DFT results

* BaB2SiS6 in P1: DFT-PBEsol lowest zone-center optical phonon frequency (negative if imaginary) 80.73 cm^-1, mean clamped-ion dielectric constant 6.220, mean long-wavelength refractive index 2.494
* Ga3VO7 in R3m, -1% biaxial strain in the (11-20) plane: DFT-PBEsol lowest zone-center optical phonon frequency (negative if imaginary) 25.74 cm^-1, mean clamped-ion dielectric constant 4.203, mean long-wavelength refractive index 2.050
* Li2O in P42/mnm, -1.2% biaxial strain in the (110) plane: DFT-PBEsol lowest zone-center optical phonon frequency (negative if imaginary) 142.0 cm^-1, mean clamped-ion dielectric constant 3.067, mean long-wavelength refractive index 1.751; vs expt.: unstrained Li2O (Fm-3m): electronic permittivity 2.68 (infrared reflectivity), refractive index 1.644 (at 589.3 nm, 293 K)
* Pd3Co2CuIn6 in R-3: DFT-HSE06 lowest zone-center optical phonon frequency (negative if imaginary) 36.94 cm^-1
* HgGaBr4 in P-1, at 4.5 GPa: PET-MAD-S 1.6+D3(BJ) (machine-learned potential) lowest zone-center optical phonon frequency (negative if imaginary) 26.89 cm^-1
* NiAs-type SnCu, -2.4% biaxial strain in the (10-10) plane: DFT-PBEsol lowest zone-center optical phonon frequency (negative if imaginary) 118.4 cm^-1
* Al5N2P3 in R3m: PET-MAD-S 1.6 (machine-learned potential) lowest zone-center optical phonon frequency (negative if imaginary) 82.70 cm^-1
* Zr4TiGa in P4/mmm: DFT-PBEsol lowest zone-center optical phonon frequency (negative if imaginary) 62.50 cm^-1